Simulation summary

Experimentally, Ag5Zn8 (I-43m) has a band gap of 0 eV (metallic, no gap).
Q: What does r²SCAN give for Ag5Zn8 (I-43m)?
A: The calculated band gap is 0.0 eV.

Q: What does r²SCAN give for the (110) surface of SrZr2O5 (Cmcm)?
A: The surface energy is 1.1 J/m2.

As measured, HoPO4 (I41/amd) has a bulk modulus of 152 GPa (zircon, single crystal, 300 K, high-pressure single-crystal XRD).
Q: What does PBE0, Reuss's bound, as under hydrostatic pressure give for HoPO4 (I41/amd)?
A: The bulk modulus is 147 GPa.

Q: What does PBEsol give for C₃Hf₂Ta₂ (I4/mmm)?
A: The lowest optical phonon at the zone centre (negative if imaginary) is 123.1 cm⁻¹, the resistivity from phonons at 300 K (in the basal plane) is 47.81 μΩ cm, the resistivity from phonons at 300 K (along c) is 36.09 μΩ cm, the electron-phonon coupling constant λ is 0.721 and the electrons' mean free path at 300 K is 3.510 nm.

Q: What does HSE06 give for Al₄Fe₇Sn (P3̄m1)?
A: The density of states within about 0.4 eV of the Fermi level is 0.275 states/eV per atom, the spin polarisation near the Fermi level is -36.31 % and the largest spin moment on one atom is 3.021 μB.

Task: estimate the r²SCAN result for AgS₈V₄ (F4̄3m).
Answer: site moments (Ag) -0.09 μB and site moments (V) 1.35 μB

Q: What does HLE17 give for NaLaIn2I6 (R3) (remark: doubtful)?
A: The hole mass (harmonic mean over directions) is 1.600 m_e.

Task: estimate the r²SCAN result for B₆GaO₁₈ScSr₆ (R3̄).
Answer: elastic constant (C15) 11.1 GPa